Calculated properties

Q: What does r2SCAN+D4 give for C (Fd-3m)?
A: The total (electronic + ionic) dielectric constant is 5.8.
In the lab, it shows a static permittivity of 5.7 (diamond, CVD).

Task: estimate the r2SCAN meta-GGA result for monoclinic Ga2S3 (Cc) (at 4 GPa).
Answer: total (electronic + ionic) dielectric constant 9.5
As measured, Ga2S3 (γ, F-43m) at ambient pressure has a static permittivity of 7.5 (298 K, infrared reflectivity).

Q: What does r2SCAN meta-GGA give for calcium metavanadate (C2/m)?
A: The total (electronic + ionic) dielectric constant is 11.3.
Experimentally, CaV2O6 (C2/m) has a static permittivity of 10.2 (powder, microwave dielectric measurement).

Q: What does r2SCAN meta-GGA give for silicon dioxide (C2221)?
A: The total (electronic + ionic) dielectric constant is 3.9.
In experiments on SiO2 (amorphous, quartz glass), the static permittivity is 3.8.

Task: estimate the r2SCAN meta-GGA result for LaAgOSe (P4/nmm).
Answer: total (electronic + ionic) dielectric constant 21.9

Task: estimate the r2SCAN meta-GGA result for LaEr3S6 (P21/m).
Answer: total (electronic + ionic) dielectric constant 15.8

Task: estimate the r2SCAN meta-GGA result for palladium diphosphide (C2/c).
Answer: total (electronic + ionic) dielectric constant 19.8

Q: What does r2SCAN and r2SCAN+rVV10 give for Cu2InAlTe4 (I-42m)?
A: The total (electronic + ionic) dielectric constant is 11.9.

Q: What does r2SCAN meta-GGA give for InGa7O12 (P-1)?
A: The total (electronic + ionic) dielectric constant is 10.8.

Q: What does r2SCAN meta-GGA give for Na2SnCl5F (Cm)?
A: The total (electronic + ionic) dielectric constant is 6.5.

Task: estimate the HSE06 hybrid DFT result for lanthanum oxyorthosilicate (P21/c).
Answer: total (electronic + ionic) dielectric constant 14.2

Q: What does r2SCAN meta-GGA give for CuInSiS4 (I-4)?
A: The total (electronic + ionic) dielectric constant is 9.0.

Q: What does r2SCAN+U and HSE06 give for MnH2P2O7 (C2/c)?
A: The total (electronic + ionic) dielectric constant is 6.8.

Task: estimate the r2SCAN meta-GGA result for MgSn2F6 (P21/c).
Answer: total (electronic + ionic) dielectric constant 5.6

Q: What does r2SCAN and HSE06 give for Na5Gd4Si4O16F (I-4)?
A: The total (electronic + ionic) dielectric constant is 12.0.

Task: estimate the r2SCAN meta-GGA result for Aurivillius-phase SrBi2Ta2O9 (Cmc21).
Answer: total (electronic + ionic) dielectric constant 75.5
As measured, it has a static permittivity of 180 (Aurivillius, 298 K, approximate value).